Calculations on YbSb2O4Br (P4/mmm) with r2SCAN (remark: the magnetic order is undecided) yield a largest site-resolved magnetic moment of 0.90 Bohr magnetons, a magnetization of 0.00 T, a modulus of the electron spin polarization P(E_F) of 0.0 % and an E(lowest non-FM order) − E(FM) of -2 meV per magnetic atom.

Calculations on magnesium zinc oxide (MgZnO₂) (P4/mmm) (under biaxial strain of +2.4% in the (001) plane) with PBE yield a directional harmonic mean hole mass ⟨1/m_h*⟩⁻¹ of 0.768 m_0.

With PW91, we obtain for a Li dopant on a Ni site in L11 NiCu (with 6.25% lithium) (remark: doubtful) an average DOS within approximately ±0.4 eV of the Fermi level of 0.842 states/eV per atom, a spin polarization near the Fermi level of -22.16 %, a total spin magnetic moment of the cell of 2.982 Bohr magnetons and a highest spin moment of any atom of 0.244 Bohr magnetons.

With r2SCAN, we obtain for TiGeSb (P4/nmm) a Drude plasma frequency calculated with r2SCAN of 4.06 eV, a r2SCAN resistivity of a square wire of width 8 nm at room temperature of 37.6 μΩ-cm, a r2SCAN electron-phonon resistivity at 77 K in the Ziman approximation of 3.22 μΩ-cm, a phonon-limited (1/ρ)(dρ/dT) at room temperature from r2SCAN of 0.38 % per K, a τ_Drude (300 K, r2SCAN) of 11.8 fs and a ratio of the largest to the smallest principal resistivity calculated with r2SCAN of 3.83.

With DD-r2SCANH with spin-orbit coupling, we obtain for calcium mercury chloride (CaHg₂Cl₆) (C2/m) a calculated band gap of 5.54 eV.

With r2SCAN, we obtain for Ba1 Ge2 S4 (C2/m) an atomic volume of 31.7 A^3/atom.

With r2SCAN+rVV10, we obtain for Br1 Cl2 Rb1 Sn1 (Pnma) a density of 3.89 g/cm³, a signed distance to the hull of all other phases (positive above) of -6 meV per atom and a crystal binding energy relative to isolated atoms of 3.26 eV atom⁻¹.

Calculations on Au with EAM (force field) yield an atomic volume of 17.0 A^3/atom. Measurements on it find a volume of 16.96 Å³/atom (diffraction).

Calculations on Sr2NiOsO6 (P21/c) with r2SCAN yield a largest site-resolved magnetic moment of 1.71 Bohr magnetons, a magnetization of 0.39 T, a modulus of the electron spin polarization P(E_F) of 100 % and an E(lowest non-FM order) − E(FM) of 8 meV per magnetic atom.

Calculations on intermetallic La₂Hg₃Cd (P6/mmm) with r2SCAN yield a magnetic moment per atom of 0.07 μB per atom.

Calculations on Ag1 B1 Cs2 Se4 (P1̄) with r2SCAN+rVV10 yield a density of 4.63 g/cm³, a signed distance to the hull of all other phases (positive above) of 52 meV per atom and a crystal binding energy relative to isolated atoms of 3.45 eV atom⁻¹.

With r2SCAN+rVV10, we obtain for K3CuAu2Bi2 (C2/m) an electron DOS mass of 0.41 m_0, an electron effective mass in the lightest direction of 0.15 m_0, an electron effective mass in the heaviest direction of 3.87 m_0, an energy separation to the next conduction band at the CBM of 0.92 eV, a valence-band DOS effective mass of 0.68 m_0 and a lowest hole effective mass in any crystal direction of 0.23 m_0.

With optB88-vdW, we obtain for Ge5Te4I2 (Cm) a formation enthalpy of -0.16 eV atom⁻¹.

Calculations on Li1 O7 Sb2 V1 (P1̄) with r2SCAN+U yield a largest site-resolved magnetic moment of 1.50 Bohr magnetons, a magnetization of 0.00 T and an E(lowest non-FM order) − E(FM) of -31.2 meV per magnetic atom.

With r2SCAN+rVV10, we obtain for thallium manganese oxide (TlMn₃O₆) (C2/m) a calculated band gap of 0.22 eV.

Calculations on F1 Mn1 O3 Sr2 (P4/nmm) with HSE06 yield a magnetic moment per atom of 0.00 μB per atom.

With PBE0, we obtain for sinoite (Si₂N₂O) (at 1.5 gigapascals) a calculated band gap of 7.39 eV.

With r2SCAN, we obtain for intermetallic HfRh₂Pt (P4/mmm) a density of 15.72 g/cm³, a crystal binding energy relative to isolated atoms of 6.69 eV atom⁻¹ and a DOS(E_F) of 0.569 per eV per atom.

With r2SCAN+rVV10, we obtain for lithium palladium telluride (Li₂PdTe₂) (P3̄m1) a density of 5.72 g/cm³, a signed distance to the hull of all other phases (positive above) of 281 meV per atom and a crystal binding energy relative to isolated atoms of 3.11 eV atom⁻¹.

Calculations on terbium chromium oxide (TbCrO₄) (P2₁/c) (bands: r2scan) with constrained RPA (on r2SCAN's bands without spin) yield a constrained-RPA on-site interaction U for the frontier d manifold of 3.5 eV, a J_H (cRPA, frontier d bands) of 0.39 eV, a U/W (cRPA, frontier d bands) of 5.51 and a ratio of the intersite electron-transfer energy cost to the hopping-induced orbital broadening of 4.78.

Calculations on a sheet of HfSnS4 with PBEsol yield an ionisation energy of 6.62 eV.

Calculations on cesium mercury sulfide (Cs₂HgS₂) (Pbam) with PBE yield a calculated minimum direct band gap of 2.338 eV.

Calculations on Al1 B1 P1 Sb1 (P3m1) with PET-MAD-S 1.6 (machine-learned potential) (remark: doubtful) yield a mean phonon thermal conductivity κ_ph at a temperature of 300 K of 72.69 W/m-K, a basal-plane (⊥ c) lattice thermal conductivity at room temperature of 84.70 W/m-K, a c-axis lattice thermal conductivity at room temperature of 48.68 W/m-K and a κ_l,avg (300 K, no isotope scattering) of 75.17 W/m-K.

Calculations on hafnium tungsten silicide (HfWSi) (P3m1) with r2SCAN yield an average DOS within approximately ±0.2 eV of the Fermi level of 0.431 states/eV per atom, a Fermi velocity averaged over the Fermi surface of 3.471 10⁵ m/s, a polycrystalline shear modulus in the Voigt-Reuss-Hill approximation of 33.72 GPa, a Hill Young's modulus E_H of 94.57 GPa, a stiffness matrix element C11 of 206.1 GPa and a stiffness matrix element C12 of 119.0 GPa.